Computed values

indium sulfide (space group Cc) was studied in r²SCAN and r²SCAN+rVV10, where its electronic part of the relative permittivity (εel) equals 5.62, its lattice contribution to the permittivity ε_latt equals 4.36, its real part of the refractive index equals 2.37, its linear birefringence equals 0.041, its reflectance R (hν < Eg) equals 0.165 and its clamped-ion polarisability equals 18.7 Å³ per formula unit. Measurements on In2S3 (β, I41/amd) find an electronic permittivity of 6.5 (300 K, n-type). Measurements on In2S3 (γ, P-3m1) find a refractive index of 3.06 (300 K, As-doped).
Within DFT-HSE06, Cu2MgSiSe4 (space group Pmn21) is found to have an electronic part of the relative permittivity (εel) of 6.33, a real part of the refractive index of 2.52, a linear birefringence of 0.080, a reflectance R (hν < Eg) of 0.186 and a clamped-ion polarisability of 26.8 Å³ per formula unit.
Within DFT-HSE06, Fe4 Mg1 Ni1 O8 (space group R3m) is found to have an electronic part of the relative permittivity (εel) of 4.77, a real part of the refractive index of 2.18, a linear birefringence of 0.076, a reflectance R (hν < Eg) of 0.138 and a clamped-ion polarisability of 19.8 Å³ per formula unit.
Within DFT-HSE06, Fe9O10 (space group P-1) is found to have an electronic part of the relative permittivity (εel) of 5.72, a real part of the refractive index of 2.39, a linear birefringence of 0.308, a reflectance R (hν < Eg) of 0.168 and a clamped-ion polarisability of 28.9 Å³ per formula unit.
TeO2 (space group Pnma) was studied in DFT-HSE06, where its electronic part of the relative permittivity (εel) equals 4.96, its real part of the refractive index equals 2.23, its linear birefringence equals 0.549, its reflectance R (hν < Eg) equals 0.145 and its clamped-ion polarisability equals 5.77 Å³ per formula unit. In experiments on TeO2 (alpha, tetragonal paratellurite, P41212), the electronic permittivity is 5.38 (single crystal, along c, 300 K, FT-IR reflectance). In experiments on TeO2 (phase not stated), the refractive index is 2.26 (at 633 nm, circularly polarised light). In experiments on TeO2 (tellurite, Pbca), the size of the birefringence is 0.35 (single crystal, at 671 nm).
Ca1 F6 Ge2 (space group C2/c) was studied in DFT-HSE06, where its electronic part of the relative permittivity (εel) equals 2.14, its real part of the refractive index equals 1.46, its linear birefringence equals 0.069, its reflectance R (hν < Eg) equals 0.035 and its clamped-ion polarisability equals 11.7 Å³ per formula unit.
Rb2Se2 (space group P-62m) was studied in r²SCAN and r²SCAN+rVV10, where its electronic part of the relative permittivity (εel) equals 3.29, its lattice contribution to the permittivity ε_latt equals 2.08, its real part of the refractive index equals 1.81, its linear birefringence equals 0.282, its reflectance R (hν < Eg) equals 0.084 and its clamped-ion polarisability equals 15.8 Å³ per formula unit.
Within r²SCAN and r²SCAN+rVV10, O1 Se1 Sr2 (space group P4/nmm) is found to have an electronic part of the relative permittivity (εel) of 4.31, a lattice contribution to the permittivity ε_latt of 9.66, a real part of the refractive index of 2.08, a linear birefringence of 0.055, a reflectance R (hν < Eg) of 0.122 and a clamped-ion polarisability of 12.2 Å³ per formula unit.
Within DFT-r2SCAN, molybdenum trioxide (space group Pnma) (remark: has imaginary modes) is found to have an electronic part of the relative permittivity (εel) of 5.25, a lattice contribution to the permittivity ε_latt of 44.9, a real part of the refractive index of 2.29, a linear birefringence of 0.502, a reflectance R (hν < Eg) of 0.154 and a clamped-ion polarisability of 7.73 Å³ per formula unit. Experimentally, MoO3 (Pnma) has an electronic permittivity of 5.7 and a refractive index of 2.3.
As1 Ba2 Ca2 O1 Sb1 (space group I4mm) was studied in r²SCAN and r²SCAN+rVV10, where its electronic part of the relative permittivity (εel) equals 7.78, its lattice contribution to the permittivity ε_latt equals 12.2, its real part of the refractive index equals 2.79, its linear birefringence equals 0.281, its reflectance R (hν < Eg) equals 0.223 and its clamped-ion polarisability equals 32.8 Å³ per formula unit.
O4 Ta1 V1 (space group I41md) was studied in HSE06, on the structure from r²SCAN+U, where its electronic part of the relative permittivity (εel) equals 5.08.
PZT 75/25 (space group P1) was studied in DFT-HSE06, where its electronic part of the relative permittivity (εel) equals 5.40, its real part of the refractive index equals 2.32, its linear birefringence equals 0.065, its reflectance R (hν < Eg) equals 0.159 and its clamped-ion polarisability equals 39.9 Å³ per formula unit.
Mo2 O9 Sb1 Y1 (space group C2/c) was studied in DFT-r2SCAN, where its electronic part of the relative permittivity (εel) equals 3.74, its lattice contribution to the permittivity ε_latt equals 7.32, its real part of the refractive index equals 1.93, its linear birefringence equals 0.061, its reflectance R (hν < Eg) equals 0.101 and its clamped-ion polarisability equals 23.1 Å³ per formula unit.
Within DFT-r2SCAN, KScO2 (space group R-3m) is found to have an electronic part of the relative permittivity (εel) of 3.60, a lattice contribution to the permittivity ε_latt of 11.9, a real part of the refractive index of 1.90, a linear birefringence of 0.168, a reflectance R (hν < Eg) of 0.096 and a clamped-ion polarisability of 6.05 Å³ per formula unit.
Within DFT-HSE06, La3O3S (space group R-3) is found to have an electronic part of the relative permittivity (εel) of 6.26, a real part of the refractive index of 2.50, a linear birefringence of 0.116, a reflectance R (hν < Eg) of 0.184 and a clamped-ion polarisability of 22.5 Å³ per formula unit.
Within r²SCAN and r²SCAN+rVV10, AgAsSe3F6 (space group C2/m) is found to have an electronic part of the relative permittivity (εel) of 3.63, a lattice contribution to the permittivity ε_latt of 3.55, a real part of the refractive index of 1.90, a linear birefringence of 0.218, a reflectance R (hν < Eg) of 0.097 and a clamped-ion polarisability of 20.5 Å³ per formula unit.
Within DFT-r2SCAN, Hg1 Mg1 O2 (space group R-3m) is found to have an electronic part of the relative permittivity (εel) of 4.84, a lattice contribution to the permittivity ε_latt of 3.37, a real part of the refractive index of 2.20, a linear birefringence of 0.262, a reflectance R (hν < Eg) of 0.141 and a clamped-ion polarisability of 7.14 Å³ per formula unit.
C7H5KO5S (space group P-1) was studied in r²SCAN and r²SCAN+rVV10, where its electronic part of the relative permittivity (εel) equals 2.72, its lattice contribution to the permittivity ε_latt equals 1.55, its real part of the refractive index equals 1.65, its linear birefringence equals 0.321, its reflectance R (hν < Eg) equals 0.060 and its clamped-ion polarisability equals 18.0 Å³ per formula unit.
Within r²SCAN+U and HSE06, Cr1 Mo1 O6 V2 (space group R3) is found to have an electronic part of the relative permittivity (εel) of 6.43, a lattice contribution to the permittivity ε_latt of 7.56, a real part of the refractive index of 2.54, a linear birefringence of 0.169, a reflectance R (hν < Eg) of 0.189 and a clamped-ion polarisability of 16.1 Å³ per formula unit.
LaMgCuP2 (space group P3m1) was studied in DFT-r2SCAN, where its electronic part of the relative permittivity (εel) equals 12.0, its lattice contribution to the permittivity ε_latt equals 8.09, its real part of the refractive index equals 3.47, its linear birefringence equals 0.037, its reflectance R (hν < Eg) equals 0.305 and its clamped-ion polarisability equals 19.4 Å³ per formula unit.
F3 In1 Sn1 (space group Cm) was studied in DFT-HSE06, where its electronic part of the relative permittivity (εel) equals 4.13, its real part of the refractive index equals 2.03, its linear birefringence equals 0.105, its reflectance R (hν < Eg) equals 0.116 and its clamped-ion polarisability equals 11.7 Å³ per formula unit.
Within DFT-HSE06, B6 Li1 Si1 (space group Cmce) is found to have an electronic part of the relative permittivity (εel) of 7.46, a real part of the refractive index of 2.73, a linear birefringence of 0.048, a reflectance R (hν < Eg) of 0.215 and a clamped-ion polarisability of 11.5 Å³ per formula unit.
KSbP2Se6 (space group P21) was studied in r²SCAN and r²SCAN+rVV10, where its electronic part of the relative permittivity (εel) equals 6.74, its lattice contribution to the permittivity ε_latt equals 5.18, its real part of the refractive index equals 2.60, its linear birefringence equals 0.105, its reflectance R (hν < Eg) equals 0.197 and its clamped-ion polarisability equals 43.1 Å³ per formula unit.
Within r²SCAN and r²SCAN+rVV10, rhombohedral Bi2Se3 (space group R-3m) is found to have an electronic part of the relative permittivity (εel) of 15.8, a lattice contribution to the permittivity ε_latt of 42.1, a real part of the refractive index of 3.97, a linear birefringence of 0.891, a reflectance R (hν < Eg) of 0.358 and a clamped-ion polarisability of 28.9 Å³ per formula unit. Experimentally, it has an electronic permittivity of 29 (single crystal, in the basal plane, infrared optics).
tetragonal ZrOS (space group P4/nmm) was studied in DFT-r2SCAN, where its electronic part of the relative permittivity (εel) equals 9.23, its lattice contribution to the permittivity ε_latt equals 12.6, its real part of the refractive index equals 3.04, its linear birefringence equals 0.085, its reflectance R (hν < Eg) equals 0.255 and its clamped-ion polarisability equals 7.23 Å³ per formula unit.
HgC4N3H5Cl2 (space group P21/m) was studied in r²SCAN and r²SCAN+rVV10, where its electronic part of the relative permittivity (εel) equals 3.36, its lattice contribution to the permittivity ε_latt equals 3.65, its real part of the refractive index equals 1.83, its linear birefringence equals 0.155, its reflectance R (hν < Eg) equals 0.086 and its clamped-ion polarisability equals 19.0 Å³ per formula unit.
B6 Cr1 In1 O18 Sr6 (space group R-3) was studied in DFT-HSE06, where its electronic part of the relative permittivity (εel) equals 3.07, its real part of the refractive index equals 1.75, its linear birefringence equals 0.039, its reflectance R (hν < Eg) equals 0.075 and its clamped-ion polarisability equals 37.5 Å³ per formula unit.
Within DFT-HSE06, AgAlSiO4 (space group I-4) is found to have an electronic part of the relative permittivity (εel) of 2.72, a real part of the refractive index of 1.65, a linear birefringence of 0.005, a reflectance R (hν < Eg) of 0.060 and a clamped-ion polarisability of 8.25 Å³ per formula unit.
Bi1 S3 Sb1 (space group Pnma) was studied in DFT-HSE06, where its electronic part of the relative permittivity (εel) equals 9.87, its real part of the refractive index equals 3.14, its linear birefringence equals 0.678, its reflectance R (hν < Eg) equals 0.267 and its clamped-ion polarisability equals 23.7 Å³ per formula unit.
Within DFT-HSE06, Ag2GaAlSe4 (space group I-4) is found to have an electronic part of the relative permittivity (εel) of 6.36, a real part of the refractive index of 2.52, a linear birefringence of 0.049, a reflectance R (hν < Eg) of 0.187 and a clamped-ion polarisability of 29.8 Å³ per formula unit.
Within DFT-HSE06, Mg2 O6 Sc1 W1 (space group P1) is found to have an electronic part of the relative permittivity (εel) of 4.14, a real part of the refractive index of 2.04, a linear birefringence of 0.053, a reflectance R (hν < Eg) of 0.116 and a clamped-ion polarisability of 13.4 Å³ per formula unit.
Within DFT-r2SCAN, Cs2 F9 Ge3 Tl1 (space group P1) is found to have an electronic part of the relative permittivity (εel) of 2.53, a lowest optical phonon frequency at Γ of 28 1/cm, a max. Gamma-point phonon frequency (incl. LO/TO splitting) of 582 1/cm and an average frequency of the IR-active modes of 44 1/cm.